First-principles data

- CrSb2 [Pnnm, #58]: BEEF-vdW spin moment of Cr 2.86 μB; vs measured: ordered moment 1.94 μB (marcasite, for Cr, neutron diffraction)
- BaZn4O5 [P21]: r²SCAN formation energy -1.86 eV/atom